We ran AM05 on trigonal BaNbBiO₆ [P312, no. 149] and found that its volume is 17.0 Å³ per atom.
We ran r2SCAN meta-GGA on tetragonal Mn₂Rh₉Pd [P4/mmm, no. 123] and found that its volume is 13.8 Å³ per atom.
We ran HSE06 hybrid DFT on In2Si2O7 [C2/m] and found that its volume is 12.0 Å³ per atom. Measurements on In2Si2O7 (C2/m) find a volume of 11.89 Å³/atom (300 K, diffraction).
We ran r2SCAN meta-GGA on SrPd6Al12 [R-3m] and found that its volume is 17.2 Å³ per atom.
We ran r2SCAN+rVV10 on monoclinic Hf₂OS₃ [P2₁/m, no. 11] and found that its volume is 19.9 Å³ per atom.
We ran r2SCAN meta-GGA on MoFe2B4 [Immm] and found that its volume is 8.4 Å³ per atom. Measurements on MoFe2B4 (Immm) find a volume of 8.47 Å³/atom (diffraction).
When orthorhombic MgHgZn₂Te₄ [Amm2, no. 38] ((010)-plane biaxial strain: +2%) is calculated with r2SCAN meta-GGA, the volume is 32.3 Å³ per atom.
When Mg6Ti9N16 [Cmcm] is calculated with r2SCAN meta-GGA, the volume is 9.8 Å³ per atom.
We ran HSE06+D3 on zinc-blende BeS [F4̄3m, no. 216] and found that its volume is 13.8 Å³ per atom.
We ran HSE06 hybrid DFT on monoclinic Y₃Ga₂InN₆ [C2/m, no. 12] and found that its volume is 12.7 Å³ per atom.
When orthorhombic CaMg₂Ag [Cmcm, no. 63] is calculated with r2SCAN meta-GGA, the volume is 24.7 Å³ per atom.
We ran r2SCAN meta-GGA on Ge2Ir4O3 [R-3m] and found that its volume is 16.3 Å³ per atom.
When rhombohedral CaCu₄As₂ [R3̄m, no. 166] is calculated with r2SCAN meta-GGA, the volume is 15.8 Å³ per atom.
We ran r2SCAN+rVV10 on orthorhombic Ag₂SbSe₃ [Cmc2₁, no. 36] and found that its volume is 28.2 Å³ per atom.
When L12 TiPd₃ [Pm3̄m, no. 221] ((001)-plane biaxial strain: -1%) is calculated with DFT (PBEsol), the volume is 14.3 Å³ per atom. Experiment gives unstrained TiPd3 (Pm-3m) a volume of 13.94 Å³/atom (diffraction).
When monoclinic Tl₃Y₂SbSe₆ [C2/m, no. 12] is calculated with r2SCAN+rVV10, the volume is 28.5 Å³ per atom.